YB2 (space group I4/mmm) (on the lattice of YC2) was studied in r²SCAN+rVV10, where its near-Fermi-level density of states (DOS, window half-width ≈ 0.2 eV) equals 0.434 states/eV per atom and its average electron speed at the Fermi level equals 6.369 10⁵ m/s.
Within DFT (PBEsol), L12 Rh3Hf (-3.6% biaxial strain in the (001) plane) is found to have a near-Fermi-level density of states (DOS, window half-width ≈ 0.2 eV) of 0.857 states/eV per atom, an average electron speed at the Fermi level of 4.518 10⁵ m/s, a directionally averaged bare plasma frequency of 6.235 eV, an in-plane Drude plasma frequency of 6.366 eV, a Drude ħω_p (c-axis component) of 5.965 eV and a ρ × λ (directional average) of 6.895 10⁻¹⁶ Ω m².
Within vdW-DF-cx, AlCu2Pt (space group Cmmm) is found to have a near-Fermi-level density of states (DOS, window half-width ≈ 0.2 eV) of 0.373 states/eV per atom and an average electron speed at the Fermi level of 6.646 10⁵ m/s.
Ge2O (space group P-3m1) was studied in r2SCAN meta-GGA (remark: doubtful: it relaxed to a cell whose proportions differ from the given one's by over 8%), where its near-Fermi-level density of states (DOS, window half-width ≈ 0.2 eV) equals 0.320 states/eV per atom, its average electron speed at the Fermi level equals 10.29 10⁵ m/s, its directionally averaged bare plasma frequency equals 8.413 eV, its in-plane Drude plasma frequency equals 9.627 eV, its Drude ħω_p (c-axis component) equals 5.193 eV and its ρ × λ (directional average) equals 8.461 10⁻¹⁶ Ω m².
tetragonal Mo2N (+3.6% biaxial strain in the (001) plane, other dimensions held) was studied in DFT (PBE), where its near-Fermi-level density of states (DOS, window half-width ≈ 0.2 eV) equals 0.728 states/eV per atom.
Within PW91, hexagonal close-packed Zr (+2.4% uniaxial strain along [11-20], other dimensions held) is found to have a near-Fermi-level density of states (DOS, window half-width ≈ 0.2 eV) of 1.048 states/eV per atom, a ΔE vs. the undeformed cell of 5.594 meV/atom and a uniaxial stress (+ tensile, − compressive) of 3.022 GPa.
IrTe2 (space group C2/m) was studied in WC, where its near-Fermi-level density of states (DOS, window half-width ≈ 0.2 eV) equals 0.196 states/eV per atom.
TiMoC2 (space group R-3m) was studied in DFT-LDA, where its near-Fermi-level density of states (DOS, window half-width ≈ 0.2 eV) equals 0.339 states/eV per atom and its average electron speed at the Fermi level equals 5.173 10⁵ m/s.
Within WC, RuB2 (space group Fddd) (remark: doubtful) is found to have a near-Fermi-level density of states (DOS, window half-width ≈ 0.2 eV) of 0.059 states/eV per atom.
bcc Li was studied in optB88-vdW, where its near-Fermi-level density of states (DOS, window half-width ≈ 0.2 eV) equals 0.474 states/eV per atom and its average electron speed at the Fermi level equals 8.421 10⁵ m/s.
Al2Au (space group Fm-3m) (on the lattice of PtAl2) was studied in DFT (PBEsol), where its near-Fermi-level density of states (DOS, window half-width ≈ 0.2 eV) equals 0.291 states/eV per atom, its average electron speed at the Fermi level equals 11.04 10⁵ m/s, its Voigt–Reuss–Hill shear modulus equals 43.22 GPa, its isotropic Young's modulus in the Voigt–Reuss–Hill (VRH) scheme equals 118.1 GPa, its elastic stiffness coefficient c11 equals 188.2 GPa and its elastic stiffness coefficient c12 equals 127.1 GPa.
L12 In3Y was studied in DFT-LDA, where its near-Fermi-level density of states (DOS, window half-width ≈ 0.2 eV) equals 0.465 states/eV per atom.
MoTiTa (space group P3m1) (on the lattice of TaWMo) was studied in DFT (PBE), where its near-Fermi-level density of states (DOS, window half-width ≈ 0.2 eV) equals 1.137 states/eV per atom.
YP6 (space group Pm-3m) was studied in DFT-LDA (remark: doubtful), where its near-Fermi-level density of states (DOS, window half-width ≈ 0.2 eV) equals 0.602 states/eV per atom.
rock-salt TiN (space group Fm-3m) (+1% biaxial strain in the (110) plane) was studied in r2SCAN meta-GGA, where its near-Fermi-level density of states (DOS, window half-width ≈ 0.2 eV) equals 0.418 states/eV per atom, its average electron speed at the Fermi level equals 7.118 10⁵ m/s, its directionally averaged bare plasma frequency equals 7.759 eV, its ρ × λ (directional average) equals 6.080 10⁻¹⁶ Ω m², its ΔE vs. the undeformed cell equals 3.530 meV/atom and its mean biaxial stress (tension positive) equals 5.980 GPa. In experiments on unstrained TiN (Fm-3m), the plasma energy is 7 eV.
Within WC, NbHfN2 (space group P-6m2) is found to have a near-Fermi-level density of states (DOS, window half-width ≈ 0.2 eV) of 0.337 states/eV per atom and an average electron speed at the Fermi level of 4.700 10⁵ m/s.
Within DFT (PBE), Nb2AsC MAX phase (space group P63/mmc) is found to have a near-Fermi-level density of states (DOS, window half-width ≈ 0.2 eV) of 0.364 states/eV per atom.
Within DFT (PBE), CaHfAu2Sn4 (space group P4/mmm) is found to have a near-Fermi-level density of states (DOS, window half-width ≈ 0.2 eV) of 0.483 states/eV per atom.
Cu2LaSi2 (space group I4/mmm) was studied in rev-vdW-DF2, where its near-Fermi-level density of states (DOS, window half-width ≈ 0.2 eV) equals 0.284 states/eV per atom.
Within DFT (PBEsol), Hf2Pd (space group I4/mmm) is found to have a near-Fermi-level density of states (DOS, window half-width ≈ 0.2 eV) of 0.601 states/eV per atom, an average electron speed at the Fermi level of 4.790 10⁵ m/s, a directionally averaged bare plasma frequency of 4.746 eV, an in-plane Drude plasma frequency of 4.793 eV, a Drude ħω_p (c-axis component) of 4.650 eV and a ρ × λ (directional average) of 12.12 10⁻¹⁶ Ω m².
hcp Y was studied in DFT (PBEsol), where its near-Fermi-level density of states (DOS, window half-width ≈ 0.2 eV) equals 1.943 states/eV per atom, its average electron speed at the Fermi level equals 2.592 10⁵ m/s, its Voigt–Reuss–Hill shear modulus equals 26.69 GPa, its isotropic Young's modulus in the Voigt–Reuss–Hill (VRH) scheme equals 66.15 GPa, its elastic stiffness coefficient c11 equals 76.82 GPa and its elastic stiffness coefficient c12 equals 23.56 GPa. When it is measured, the shear modulus is 25.5 GPa (α), the Young's modulus is 66 GPa, the C11 is 78 GPa and the C12 is 29.2 GPa (hexagonal, single crystal, 298 K).
SrCuOS (space group Pm) (-3% uniaxial strain along [100]) was studied in DFT-LDA, where its near-Fermi-level density of states (DOS, window half-width ≈ 0.2 eV) equals 0.352 states/eV per atom, its ΔE vs. the undeformed cell equals 1.982 meV/atom and its uniaxial stress (+ tensile, − compressive) equals -1.184 GPa.
Within DFT (PBE), PtAgW2 (space group Pmm2) is found to have a near-Fermi-level density of states (DOS, window half-width ≈ 0.2 eV) of 0.548 states/eV per atom and an average electron speed at the Fermi level of 3.978 10⁵ m/s.
IrNi5MoW (space group Amm2) was studied in SCAN, where its near-Fermi-level density of states (DOS, window half-width ≈ 0.2 eV) equals 0.714 states/eV per atom.